BePb2SnTe4 (P2/m)
functional: MACE-MPA-0 (machine-learned potential)
remark: without LO-TO splitting
highest zone-center phonon frequency: 351 cm⁻¹

NiRu2B2 (P4/mbm, No. 127)
functional: r²SCAN
bulk modulus: 331 GPa

Ru5Si3 (Pbam)
functional: r²SCAN
rms displacement at 298 K (Ru, a): 0.062 Å
rms displacement at 298 K (Ru, b): 0.064 Å
rms displacement at 298 K (Ru, c): 0.064 Å
rms displacement at 298 K (Si, a): 0.090 Å
rms displacement at 298 K (Si, b): 0.077 Å
rms displacement at 298 K (Si, c): 0.065 Å

Mg2ZnCrN4 (I-42m, No. 121)
functional: r²SCAN
volume: 11.7 Å³ per atom

ordered ZrTe0.5S1.5 (C2/m, No. 12)
functional: r2SCAN+SOC
remark: The undoped crystal's own electrons and holes change the coefficient by 10 μV/K or more up to 10¹⁹ per cm³ at 300 K, up to 10²⁰ at 600 K and up to 10²⁰ at 900 K, and the second set's often at heavier doping and lower temperature too. Those values hang on the gap, and on giving electrons and holes the same relaxation time. r2SCAN usually makes a gap too narrow. HSE06 gives these bands a gap of 0.39 eV
undoped conductivity over relaxation time (third, 300 K): 0.061 ×10¹⁸ per Ω m s
undoped conductivity over relaxation time (third, 600 K): 0.27 ×10¹⁸ per Ω m s
undoped conductivity over relaxation time (third, 900 K): 0.47 ×10¹⁸ per Ω m s

Al6MoWCo4 (I4/mmm, No. 139), at the lattice parameters of Ti6MoWCo4
functional: GGA-PBEsol
lowest optical phonon at the zone centre (negative if imaginary): -109.8 cm⁻¹

weberite-type La3NbO7 (Pnma, No. 62)
functional: r²SCAN
lowest optical phonon at the zone centre (negative if imaginary): 31.49 cm⁻¹
mean electronic relative permittivity: 4.579
long-wavelength refractive index (mean over directions): 2.140

Ti2IrPt (P4/mmm, No. 123)
functional: r²SCAN
sizes of spin moments (with spin-orbit coupling, Ti): 0.36 μB

Na2PbBr4 (Cmmm, No. 65)
functional: r2SCAN shifted to the HSE06 gap+SOC
refractive index at 589 nm (along a): 2.05
refractive index at 589 nm (along b): 2.05
refractive index at 589 nm (along c): 2.07

Na2CoCl4 (Pnma, No. 62)
functional: HSE
calculated least direct gap: 4.71 eV

Li2GeO3 (Cmc21, No. 36)
functional: r2SCAN+SOC
r2SCAN gap with the coupling: 4.48 eV
lab value: optical gap 6.0 eV

1T-PtS2, calculated at 300 K
functional: r2SCAN+rVV10
frequency below which heat is carried in 100 nm grains (50%): 98 cm-1
frequency below which heat is carried in 100 nm grains (90%): 158 cm-1

non-crystalline In2O3, point defect N(i), site-to-site average
functional: HSE
remark: this method failed its lab check; a learned potential made the glass
effective correlation energy U (charge 0): 0.19 eV
effective correlation energy U (charge -1): 0.24 eV
effective correlation energy U (charge -2): -0.55 eV

YAu3 (Pmmn)
functional: LDA
density of states within about 0.4 eV of the Fermi level: 0.350 states/eV per atom

Ag2Au2Ga3 (C2/m, No. 12)
functional: r²SCAN
formation energy: -0.08 eV per atom

alpha-NaVO3, p-type carriers
functional: r2SCAN+SOC
remark: The holes are so heavy that they may hop rather than move in bands, which the calculation assumes
Seebeck coefficient at 300 K (doping 1e+18 per cm³): 746 μV/K
Seebeck coefficient at 300 K (doping 1e+19 per cm³): 547 μV/K
Seebeck coefficient at 300 K (doping 1e+20 per cm³): 350 μV/K
Seebeck coefficient at 300 K (doping 1e+21 per cm³): 160 μV/K

SrCaZn2As3 (C2/m, No. 12)
functional: HSE
calculated least direct gap: 0.87 eV
calculated band gap with spin-orbit coupling: 0.81 eV

CaCu5 (P6/mmm)
functional: r²SCAN
interband ε2 (0.5 eV): 33
interband ε2 (0.75 eV): 20
interband ε2 (1 eV): 23
interband ε2 (1.25 eV): 22
interband ε2 (1.5 eV): 13
interband ε2 (2 eV): 9.8

non-crystalline Al3NO3, point defect O(N)
functional: HSE
remark: this method missed its lab check in oxides; a learned potential made the glass; only 3 of 6 sites gave a value
standard deviation over sites of the vertical level above valence band (charge 0 to +1): 0.42 eV

CdGe3Se2Te2 (R3m, No. 160)
functional: r²SCAN
hole mass (harmonic mean over directions): 0.260 m_e

La2Al3Ge (R-3m, No. 166)
functional: r²SCAN
resistivity times mean free path along worst axis: 26.4 ×10⁻¹⁶ Ω m²

Tl2WO6 (P321, No. 150)
functional: HSE
calculated band gap: 2.50 eV

Mn3FeB4 (Pm, No. 6), point defect Pt(Fe), site fraction 1/4
functional: LDA
remark: doubtful: it includes the strain energy of another functional's geometry
substitution energy: 1.69 eV

ZnGaPS (R3m, No. 160)
functional: r²SCAN
largest Pockels coefficient: 1.90 pm/V
largest n3r: 37.5 pm/V
largest n3r over the permittivity along the field: 3.72 pm/V

FeS2O6 (P-1, No. 2), calculated at 300 K
functional: r2SCAN+U
cubic forces at classical thermal displacements percent of harmonic: 14

Hf2Nb2WC5 (R3m, No. 160), (0001) plane strained biaxially by -0.8%
functional: PBEsol+DMFT
largest lasting moment of a d shell in the paramagnet: 0.050 μB
largest instantaneous moment of a d shell: 1.653 μB
mass enhancement of the quasiparticles: 1.028

A-site-ordered perovskite DyCu3Mn4O12
functional: r2SCAN+U
remark: 4f levels left out
calculated whole band gap of the insulating spin: 2.02 eV

Sr3Ga3Ge2 (Cmcm, No. 63)
functional: r²SCAN
resistivity times mean free path along worst axis: 91.0 ×10⁻¹⁶ Ω m²

Hf2CBi (P63/mmc, No. 194)
functional: r²SCAN
field gradient Vzz (Hf): 8.58 ×10²¹ V/m²
field gradient's asymmetry (Hf): 0.00
quadrupole coupling size (Hf): 699 MHz
highest NQR line (Hf): 150 MHz
field gradient Vzz (C): 0.07 ×10²¹ V/m²
field gradient's asymmetry (C): 0.00

Al5S8 (F-43m, No. 216)
functional: r²SCAN
states at the Fermi level per eV per atom of its element (Al 3p): 0.021
states at the Fermi level per eV per atom of its element (S 3p): 0.58

Ti5CoSb3 (P63/mcm)
functional: r2SCAN+SOC
orbital moments (spins along c, Co): 0.061 μB
orbital moments (spins along a, Co): 0.049 μB

C15 YbNi2
functional: r²SCAN
interband ε2 (0.5 eV): 60
interband ε2 (0.75 eV): 50
interband ε2 (1 eV): 50
interband ε2 (1.25 eV): 35
interband ε2 (1.5 eV): 25
interband ε2 (2 eV): 20